Computed values

crystal	symmetry	case	experimental value	theory	remark	result
Ge3Si	R3m	+2% biaxial strain in the (0001) plane	-	DFT (PBEsol)	-	average volume per atom 22.7 Å^3/atom
Co3Ti	R-3m, rhombohedral	-	-	r2SCAN meta-GGA	-	J_s 0.75 T; spin polarisation at the Fermi level -67 %
Pd6Hf5Mg	Immm, orthorhombic	-	-	r2SCAN meta-GGA	-	DOS at E_F with SOC 0.66 per eV per atom
Si3B3O9N	R32, rhombohedral	-	-	r2SCAN meta-GGA	-	shear elastic modulus 10 GPa; Young's modulus of elasticity 28 GPa
PdFeAs	P21/m, monoclinic	-	-	r2SCAN meta-GGA	-	unscreened plasma frequency 2.93 eV; rms Fermi velocity ⟨v_F²⟩^(1/2) 3.24 ×10⁵ m/s; ρ_0 × λ 20.4 ×10⁻¹⁶ Ω m²; smallest principal plasma frequency 2.00 eV; highest plasma frequency ω_p in any direction 3.61 eV; ρλ product along the best axis 14.3 ×10⁻¹⁶ Ω m²
Ba3P2S8 (barium tetrathiophosphate)	P-3m1, trigonal	hole carriers	-	HSE06+SOC	-	(S²σ/τ)_max at T = 300 K 5.8 ×10¹⁰ W/(m K² s); (S²σ/τ)_max at T = 600 K 15 ×10¹⁰ W/(m K² s); (S²σ/τ)_max at T = 900 K 26 ×10¹⁰ W/(m K² s)
In3AgLa	I4mm, tetragonal	-	-	r2SCAN meta-GGA	metallic, and in good metals electrons carry most of the heat	electronic thermal conductivity from the Wiedemann–Franz law at 300 K 28 W/m-K; K/G 2.24; longitudinal speed of sound 3.69 km s⁻¹; shear wave velocity 1.96 km s⁻¹; mean sound speed 2.19 km s⁻¹; Debye temperature θ_D 221 K; theoretical minimum κ_L 0.49 W/m-K
ZrAsO4	Cm	at 300 K	-	r2SCAN meta-GGA	-	a-axis phonon thermal conductivity κ_ph 4.6 W/m-K; b-axis lattice thermal conductivity 6.0 W/m-K; lattice thermal conductivity along the c axis 3.2 W/m-K
IrTa(PO4)3	P1	-	-	r2SCAN meta-GGA	-	number of electrons in occupied 5d states per Ir atom 6.6; band center ε_5d − E_VBM of occupied Ir states -3.32 eV; number of electrons in occupied 5d states per Ta atom 2.3; band center ε_5d − E_VBM of occupied Ta states -6.32 eV; number of electrons in occupied 3p states per P atom 1.0; band center ε_3p − E_VBM of occupied P states -6.90 eV
Au2CaO4	I41/a, tetragonal	substitutional F on the O site, in equilibrium with the phases into which the crystal would decompose	-	r2SCAN with HSE06 band edges	further charges may be stable	defect formation energy at the valence band maximum (q = +1) 0.30 eV; defect formation energy at the valence band maximum (q = 0) 2.35 eV; defect formation energy at the valence band maximum (q = -1) 5.02 eV
ScCeS3	Pnma, orthorhombic	-	-	HSE06 hybrid DFT	-	computed electronic band gap 2.82 eV
ordered ZnSnAs0.5P1.5	C2, monoclinic	-	-	r2SCAN meta-GGA	-	phonon free energy F_ph(50 K) 37 meV atom⁻¹; phonon free energy F_ph(100 K) 34 meV atom⁻¹; phonon free energy F_ph(200 K) 17 meV atom⁻¹; phonon free energy F_ph(298 K) -11 meV atom⁻¹; phonon free energy F_ph(600 K) -136 meV atom⁻¹; phonon free energy F_ph(1000 K) -361 meV atom⁻¹
ZnLi2GeS4	I-42m, tetragonal	-	ZnLi2GeS4 (β, monoclinic, Pc): band gap 3.49 eV	r2SCANh	-	computed electronic band gap 3.34 eV
LaSrSbTe	R3m, rhombohedral	-	-	r2SCAN+rVV10	-	electric field gradient V_zz at Te -2.08 ×10²¹ V/m²; EFG asymmetry parameter η at the Te site 0.00
Pd4CuAl3	P4/mmm	-	-	r2SCAN meta-GGA	metallic, and in good metals electrons carry most of the heat	electronic thermal conductivity from the Wiedemann–Franz law at 300 K 96 W/m-K; K/G 3.46; longitudinal speed of sound 5.28 km s⁻¹; shear wave velocity 2.41 km s⁻¹; mean sound speed 2.72 km s⁻¹; Debye temperature θ_D 336 K; theoretical minimum κ_L 0.97 W/m-K
SnRh5Sc6	Immm, orthorhombic	-	-	r2SCAN meta-GGA	-	interband part of Im ε(ω) at a photon energy of 3 eV 9.0; interband part of Im ε(ω) at a photon energy of 5 eV 11
Mn2P (dimanganese phosphide)	P63/mmc, hexagonal	-	Mn2P (P-62m): band gap 0 eV (a metal, no gap)	HSE06 hybrid DFT	-	computed electronic band gap 0.00 eV
WV2B6	R-3m, rhombohedral	-	-	rMS-RPBEl	-	enthalpy of formation -0.52 eV atom⁻¹
MnMgBaF7	P21/c, monoclinic	-	-	r2SCAN+U	-	computed minimum vertical gap between the valence and conduction bands 1.85 eV
BiAsTa2O8	P-1, triclinic	-	-	DFT (PBEsol)	-	average volume per atom 13.2 Å^3/atom
TiCa2O4	I4/mmm, tetragonal	-	-	B3LYP	without LO-TO splitting	top zone-centre optical mode 619 cm-1
La4O4S3	Amm2, orthorhombic	-	-	r2SCAN meta-GGA	-	elastic stiffness C44 45.6 GPa; elastic stiffness C55 17.4 GPa; elastic stiffness C66 49.2 GPa
SnRhCa	P4/nmm, tetragonal	-	-	r2SCAN meta-GGA	-	number of electrons in occupied 4d states per Rh atom 8.6; occupied Rh 4d band centre relative to E_F -2.65 eV; number of electrons in occupied 5s states per Sn atom 1.5; occupied Sn 5s band centre relative to E_F -7.90 eV; number of electrons in occupied 5p states per Sn atom 3.3; occupied Sn 5p band centre relative to E_F -2.80 eV
ε-tantalum(III) nitride	P-62m, hexagonal	spin-orbit: if heavy	-	Ziman's formula (on r2SCAN's electron-phonon coupling, with PBEsol's spin-orbit correction)	-	phonon-limited TCR at 300 K 0.438 % per K
AlMnSi	I4mm, tetragonal	at 600 K	-	r2SCAN meta-GGA	-	50% quantile of the κ_L-weighted phonon frequency distribution 194 cm-1; 90% quantile of the κ_L-weighted phonon frequency distribution 339 cm-1
kesterite SnBeCu2Se4(102)	-	outermost layer 2 Se, subsurface Cu2BeSnSe	-	r2SCAN meta-GGA	-	WF 5.38 eV
GaZrRh2	Fm-3m, cubic	-	-	r2SCAN meta-GGA	-	mean Rh Bader volume 18.4 Å³; mean Zr Bader volume 12.2 Å³; mean Ga Bader volume 13.3 Å³
AlCuPt2	P4/mmm, tetragonal	-	-	r2SCAN with the coupling to phonons	-	Sommerfeld constant γ from r2SCAN 1.95 mJ/(mol K²)
TbNdK2Se4	P2/m, monoclinic	-	-	r2SCAN+rVV10	-	effective mass of electrons along the crystallographic b axis 0.48 m_e; electron effective mass along a direction 2° from [100] 0.50 m_e; effective electron mass at 2° to the ab-plane normal 0.77 m_e
LaHfNi2	P4/mmm	-	-	r2SCAN meta-GGA	-	average volume per atom 18.6 Å^3/atom
Ga4Co	Im-3m, cubic	-	-	r2SCAN meta-GGA	-	bulk modulus K 93 GPa
InHgBa3	Pmc21, orthorhombic	-	-	r2SCAN+rVV10	-	computed electronic band gap 0.00 eV